Simulation summary

Within LDA, 1T-titanium diselenide (-1.6% biaxial strain parallel to (0001)) is found to have a lowest zone-centre optic mode frequency (negative when imaginary) of 144.4 cm-1.
CaThSc2Si2 in P4/nmm was studied in r²SCAN, where its ρ_calc equals 4.79 g/cm³, its energy relative to the most stable decomposition products equals 60 meV atom⁻¹, its cohesive energy per atom equals 4.83 eV atom⁻¹ and its DOS(EF) equals 0.68 per eV per atom.
Li5Hg2As3Se12 in I-4 was studied in GGA-PBEsol, where its formation energy per atom equals -0.45 eV atom⁻¹.
KCaCoH6 in F-43m was studied in r²SCAN, where its high-frequency relative permittivity equals 3.49, its frequency of the softest optical mode at the Brillouin-zone center equals 148 cm-1, its maximum phonon frequency ω_max at Γ (with NAC) equals 1822 cm-1 and its mean polar phonon frequency equals 162 cm-1.
Within HSE, CsF4Ga in P4/mmm is found to have a calculated band gap of 7.83 eV.
MgGeN2 in R-3m (+1.5% biaxial strain in the (0001) plane) was studied in GGA-PBEsol, where its arithmetic mean of the Voigt and Reuss shear moduli equals 136.8 GPa, its E_Hill equals 325.8 GPa, its elastic stiffness constant C11 equals 399.2 GPa, its elastic stiffness constant C12 equals 97.80 GPa and its elastic stiffness constant C13 equals 47.11 GPa.
Within rSCAN, α-tantalum hemicarbide in P-3m1 (external pressure of 3 GPa) is found to have a N(E) within ~0.2 eV of EF of 0.228 states/eV per atom.
Within r²SCAN, CoFeO5P in C2/c is found to have a ρ_calc of 4.28 g/cm³, an energy relative to the most stable decomposition products of 9 meV atom⁻¹ and a cohesive energy per atom of 5.29 eV atom⁻¹.
vacancy-ordered double perovskite cesium hexachlorotellurate was studied in GGA-PBE, where its calculated Eg^dir equals 2.91 eV.
In the lab, AuIn2 (Fm-3m) shows a formation enthalpy of -18 kcal/mol (298.15 K). Within GGA-PBEsol, fluorite-type AuIn2 is found to have a formation energy per atom of -0.25 eV atom⁻¹.
CaFeO2Cl in P21/m was studied in r²SCAN+U, where its ρ_calc equals 3.64 g/cm³ and its energy relative to the most stable decomposition products equals 48 meV atom⁻¹.
When RbI (Fm-3m) is measured, the bulk modulus is 13.1 GPa (4.2 K). rock salt rubidium iodide in Fm-3m was studied in GGA-PBE, where its bulk modulus B0 equals 9 GPa.
Within r²SCAN+rVV10, BiTbTe3 in Fddd (remark: 4f levels left out) is found to have a calculated band gap of 0.68 eV.
CoMnSb in R-3m was studied in r²SCAN, where its cell volume per atom equals 16.8 Å³ per atom.
BCNbV in R3m was studied in GGA-PBEsol (remark: without LO-TO splitting), where its highest optical phonon frequency at Γ equals 703 cm-1.
ordered AlSe0.75S0.25 in P3m1 was studied in PBE+D3, where its calculated minimum direct band gap equals 2.142 eV.
Within r²SCAN+D3(BJ)-ATM+SOC, a 2D form of beta-indium monoselenide (2-layer slab) is found to have a cleaving energy of 0.22 J m⁻².
F3SnTl in Pc was studied in r²SCAN+rVV10, where its bulk modulus B0 equals 22 GPa.
Within GGA-PBEsol, Li2ZrN2 in P-3m1 (-0.8% biaxial strain in the (0001) plane) is found to have a calculated band gap of 1.63 eV.
Al2N4ScY in P4mm was studied in MACE-MPA-0+D3(BJ) (machine-learned potential), where its lowest zone-centre optic mode frequency (negative when imaginary) equals -220.5 cm-1.
As measured, Na2W2O7 (Cmce) has a formation enthalpy of -574.8 kcal/mol (298 K). Within r²SCAN+rVV10, sodium ditungstate in P-1 is found to have a formation energy per atom of -2.35 eV atom⁻¹.
Within r²SCAN, Ba2LiN3Zr in P4/nmm (spin-unpolarized) is found to have a ρ_calc of 5.51 g/cm³ and a cohesive energy per atom of 4.68 eV atom⁻¹.
Within r²SCAN+rVV10, BFeY in P4/nmm is found to have a calculated band gap of 0.00 eV.
LiMnCrF6 in R3 was studied in r²SCAN, where its cell volume per atom equals 11.9 Å³ per atom.